First-principles data

According to r2SCAN meta-GGA, PtNi2Si2 (P4/mbm) has a formation energy of -0.5 eV per atom.

In experiments on Mg2Si (Fm-3m), the formation enthalpy is -67 kJ/mol. According to r2SCAN meta-GGA, beta-magnesium silicide has a formation energy of -0.2 eV per atom.

At the r2SCAN meta-GGA level, TbInSiO5 (P21/c) shows a formation energy of -3.0 eV per atom.

According to r2SCAN+rVV10, In2Bi (Cmcm) has a formation energy of 0.0 eV per atom.

At the r2SCAN meta-GGA level, CaAg2Ga (Pnma) shows a formation energy of -0.3 eV per atom.

At the r2SCAN+U level, BaNpTiO6 (P-31c) shows a formation energy of -3.2 eV per atom.

According to r2SCAN meta-GGA, YRuSi (Pnma) has a formation energy of -0.9 eV per atom.

According to r2SCAN meta-GGA, MgTi2O4 (Cmcm) (ISPIN = 1) has a formation energy of -3.1 eV per atom.

At the BEEF-vdW level, La3Zn2Si (Cmmm) shows a formation energy of -0.4 eV per atom.

At the MS-B86bl level, Cd3HfRh8 (P3m1) (remark: doubtful: it includes the strain energy of another functional's geometry) shows a formation energy of -0.2 eV per atom.

At the rev-vdW-DF2 level, barium metaniobate (P4/mmm) (remark: doubtful: it includes the strain energy of another functional's geometry) shows a formation energy of -3.0 eV per atom.

According to rev-vdW-DF2, InHSe (P-1) has a formation energy of -0.3 eV per atom.

At the HSE06 hybrid DFT level, In3PAsSb (Cm) shows a formation energy of -0.3 eV per atom.

According to r2SCAN meta-GGA, Sc3Os3BeGe2 (P-62m) has a formation energy of -0.7 eV per atom.

According to r2SCAN meta-GGA, CsVN2 (Fd-3m) has a formation energy of -1.0 eV per atom.

At the r2SCAN meta-GGA level, BaMgPd2Zn2 (P-3m1) shows a formation energy of -0.5 eV per atom.

According to MACE-MPA-0 (machine-learned potential), InGe3O6H3 (R3m) (remark: doubtful: it relaxed to a cell whose proportions differ from the given one's by over 8%) has a formation energy of -1.1 eV per atom.

According to r2SCAN meta-GGA, AgGa5 (P4/mmm) has a formation energy of 0.1 eV per atom.

At the r2SCAN+U level, MnCrTi3(PO4)6 (P1) shows a formation energy of -2.7 eV per atom.

At the r2SCAN+rVV10 level, RbBiSn2Cl8 (P-1) shows a formation energy of -1.4 eV per atom.

At the r2SCAN meta-GGA level, Mn3CrSe6 (R-3) shows a formation energy of -0.8 eV per atom.

At the DFT-LDA level, HfMnCoSn (F-43m) shows a formation energy of -0.3 eV per atom.

At the r2SCAN+U level, LiCuMnO4 (Imma) shows a formation energy of -1.6 eV per atom.

According to r2SCAN meta-GGA, Cs2KRuF6 (Fm-3m) has a formation energy of -2.7 eV per atom.

According to r2SCAN meta-GGA, Bi2GeO5 (Cmc21) has a formation energy of -1.5 eV per atom.

According to r2SCAN+rVV10, YBiSnO6 (Pna21) has a formation energy of -2.2 eV per atom.

At the r2SCAN meta-GGA level, Gd2MoO6 (I41/acd) shows a formation energy of -3.1 eV per atom.

At the r2SCAN meta-GGA level, Nd3FeSn (Pm-3m) (remark: doubtful) shows a formation energy of 0.0 eV per atom.

At the r2SCAN meta-GGA level, Co2BeSi (Fm-3m) shows a formation energy of -0.5 eV per atom.

At the DFT (PBEsol) level, LaZrPt2Ge2 (P-3m1) shows a formation energy of -1.1 eV per atom.

As measured, RuGa2 (Fddd) has a formation enthalpy of -123 kJ/mol (powder, high-temperature direct synthesis calorimetry). At the HSE06 hybrid DFT level, RuGa2 (Fddd) shows a formation energy of -0.6 eV per atom.

According to r2SCAN+rVV10, Fe2PdS4 (C2/c) has a formation energy of -0.4 eV per atom.